DFT results

With GW (G₀W₀@LDA), we obtain for zinc-blende GaP (F-43m) a calculated band gap of 2.23 eV. Experiment gives GaP (F-43m) a band gap of 2.24 eV (p-type).
With PBE, we obtain for AgBrCl8 (Pccm) a calculated band gap of 1.93 eV.
Calculations on the (001) facet of stranskiite (Zn2CuAs2O8) (thickness t = 6.3 Å) with PBEsol0 yield a calculated band gap of 4.58 eV.
Calculations on thallium iodide (TlI3) (C2/m, #12) with HSE06 yield a calculated band gap of 1.45 eV.
With HSE06, we obtain for SrAs2S4 (P1, #1) a calculated band gap of 2.59 eV.
Calculations on Rb2OsO4 (C2/m) with PBE yield a calculated band gap of 0.84 eV.
With DD-r2SCANH with spin-orbit coupling, we obtain for potassium silver nickel fluoride (KAgNiF6) (F-43m, #216) a calculated band gap of 4.50 eV.
Calculations on MnBr2 (P-3m1) with r2SCAN+U+rVV10 yield a calculated band gap of 3.51 eV. Experiment gives MnBr2 (P-3m1) a band gap of 5.1 eV (film, 2 layers, 1.7 K, scanning tunnelling spectroscopy).
Calculations on Na3CoO4 (P-1) with r²SCAN yield a calculated band gap of 0.37 eV.
Calculations on the Na-Zn-Ga compound Na6ZnGa2 (C2/m, #12) (cell parameters taken from Na6ZnSn2) with PBEsol yield a calculated band gap of 0.00 eV.
With GW (G₀W₀@r2SCAN), we obtain for cesium zinc arsenide (CsZnAs) (P63/mmc, #194) (start: r²SCAN) a calculated band gap of 1.38 eV.
With r²SCAN, we obtain for cubic perovskite CsCdF3 (Pm-3m) (+2% biaxial strain in the (001) plane) a calculated band gap of 3.95 eV.